DFT results

1. Pd₂AgSn [P6̄m2, #187]: GGA-PBEsol lowest zone-center optical phonon frequency (negative if imaginary) 124.8 cm^-1
2. BaCoF₆ [R3̄m, #166]: r2SCAN+U calculated density 4.75 g/cm³, decomposition energy (negative if stable) -88 meV atom⁻¹
3. BaCrSe₃ [P2₁, #4]: r2SCAN+rVV10 ΔH_f -1.37 eV per atom
4. NaSH [R3m]: DD-RSH-CAM theoretical difference between the lowest direct and fundamental band gaps (E_dir − E_g) in DD-RSH-CAM 0.00 eV
5. barium tritelluride [P4̄2₁m, #113]: GGA-PBEsol calculated density 6.549 g/cm³, mean nearest-neighbor separation 3.137 Å, unit-cell parameter a 7.883 Å, c-axis length 4.245 Å [experiment: a = 7.915, c = 4.43 Å]
6. wurtzite zinc(II) sulfide: GGA-PBEsol unit-cell parameter a 3.781 Å, c-axis length 6.206 Å, calculated density 4.212 g/cm³, mean nearest-neighbor separation 2.318 Å, shortest S–neighbor distance in the first coordination shell 2.318 Å, longest S bond length in the first coordination shell 2.322 Å [experiment: a = 3.814, c = 6.257 Å (wurtzite), density = 4.09 g/cm³ (wurtzite 2H, X-ray density)]
7. MgSiF6 [I4/m]: HSE theoretical bandgap 10.01 eV
8. YScP₂O₈ [I4̄m2, #119]: GGA-PBEsol calculated density 4.006 g/cm³, mean nearest-neighbor separation 1.661 Å, unit-cell parameter a 6.753 Å, c-axis length 5.888 Å, mean separation ⟨d⟩ between yttrium and its 8 closest neighbors 2.293 Å, mean separation ⟨d⟩ between scandium and its 8 closest neighbors 2.244 Å
9. GdLuO₃ [R3c, #161]: r²SCAN ΔH_f -3.75 eV per atom
10. layered perovskite neodymium dititanate: GGA-PBEsol V/N 12.2 Å^3/atom [experiment: volume = 12.25 Å³/atom (diffraction)]
11. HfTaNb₄ [P4/mmm, #123]: r²SCAN calculated density 10.84 g/cm³, decomposition energy (negative if stable) 37 meV atom⁻¹, DOS(E_F) 1.55 per eV per atom
12. Na₃Sn₂Cl₇ [P1, #1]: r2SCAN+rVV10 ΔH_f -1.64 eV per atom